Computed values

r²SCAN gives ordered NiGe0.25Si0.75 (P21/m) a formation energy of -0.41 eV per atom.
r²SCAN predicts that hexagonal delafossite YCuO2 has a formation energy of -2.64 eV per atom.
r²SCAN gives K2TeO3 (P-3) a vibrational free energy (50 K) of 46 meV/atom, a vibrational free energy (100 K) of 42 meV/atom, a vibrational free energy (200 K) of 23 meV/atom, a vibrational free energy (298 K) of -6 meV/atom, a vibrational free energy (600 K) of -132 meV/atom and a vibrational free energy (1000 K) of -356 meV/atom.
r²SCAN predicts that the Te 3d core level of HgCdTe2 (P-4m2) (reference: NiTe2, in space group 164) has a binding energy from the valence band top of 572.18 eV, a binding energy shift of -0.44 eV, an initial state part of the shift of -1.11 eV and a screening part of the shift of 0.67 eV.
r²SCAN predicts that SrCoGa6 (P4/mmm) has a nearest neighbours (Co–Ga) of 2.47 Å, a nearest neighbours (Ga–Ga) of 2.48 Å and a nearest neighbours (Sr–Ga) of 3.23 Å.
r²SCAN predicts that CsBaErO3 (cesium barium erbium oxide) (Cmcm) has an electron density of states mass of 0.38 m_e, an effective density of conduction states at 300 K of 6e+18 per cm³, a distance to the next conduction band of 0.70 eV, a hole mass of 2.6 m_e, a hole density of states mass of 5.8 m_e and an effective density of valence states at 300 K of 3.5e+20 per cm³.
r2SCAN+rVV10 predicts that Rb2TlI3 (rubidium thallium iodide) (C2/m) has a nearest neighbours (Tl–I) of 3.53 Å and a nearest neighbours (Rb–I) of 3.59 Å.
HSE predicts that an As atom occupying a Se lattice site in In4Se3 (indium selenide) (Pnnm) (4g (0.35, 0.1, 0)) has a transition level above valence band (0/-1) of 0.00 eV and a transition level below conduction band (0/-1) of 0.60 eV.
HSEsol gives Zn8GeSi7Sb16 (I-4) a density of 5.29 g/cm³ and an energy above competing phases of 37 meV/atom.
r²SCAN predicts that V3Re2Ge (vanadium rhenium germanide) (P63/mmc) has a spin polarisation of the current, negative for the minority spin of 0.00 %, a lowest plasma frequency of any direction of 2.36 eV, a highest plasma frequency of any direction of 3.02 eV, a resistivity times mean free path of 17.3 10⁻¹⁶ Ω m², a resistivity times mean free path, along the best axis of 15.4 10⁻¹⁶ Ω m² and a resistivity times mean free path, along the worst axis of 22.8 10⁻¹⁶ Ω m².
r²SCAN predicts that the Sc-Sn compound ScSn2 (Cmcm) has a nearest neighbours (Sn–Sn) of 2.94 Å and a nearest neighbours (Sc–Sn) of 3.04 Å.
GGA-PBEsol gives a neutral Mn monovacancy in MnIn2SnO6 (manganese indium tin oxide) (R3) (40 atoms per supercell, pure elements as reference) a formation energy of 2.04 eV.
When AuBe (P213) is measured, the electron–phonon coupling constant is 0.54 (cubic FeSi-type B20, by McMillan's formula, specific heat and McMillan inversion). r²SCAN predicts that FeSi-type AuBe has an electron-phonon coupling constant λ of 0.716 and an electrons' mean free path at 300 K of 6.964 nm.
r2SCAN with HSE06 band edges gives a H interstitial defect in Na2PdP2O7 (C2/c) a zero phonon line (hole capture at charge 0) of 2.37 eV, a relaxation energy (hole capture at charge 0) of 1.11 eV, a mean phonon energy (hole capture at charge 0) of 72 meV, a lower bound on the Huang Rhys factor (hole capture at charge 0) of 15.3, a classical barrier to nonradiative capture (hole capture at charge 0) of 0.36 eV and an emission peak if radiative (hole capture at charge 0) of 1.27 eV.
r²SCAN gives KSb4O6I (P6/mmm) a quadrupole coupling size (Sb) of 402 MHz, a highest NQR line (Sb) of 121 MHz, a field gradient Vzz (O) of 7.88 ×10²¹ V/m², a field gradient's asymmetry (O) of 0.73, a quadrupole coupling size (O) of 4.88 MHz and a highest NQR line (O) of 1.35 MHz.
r²SCAN gives K2B2S7 (C2/c) an elastic constant (C46) of -0.2 GPa.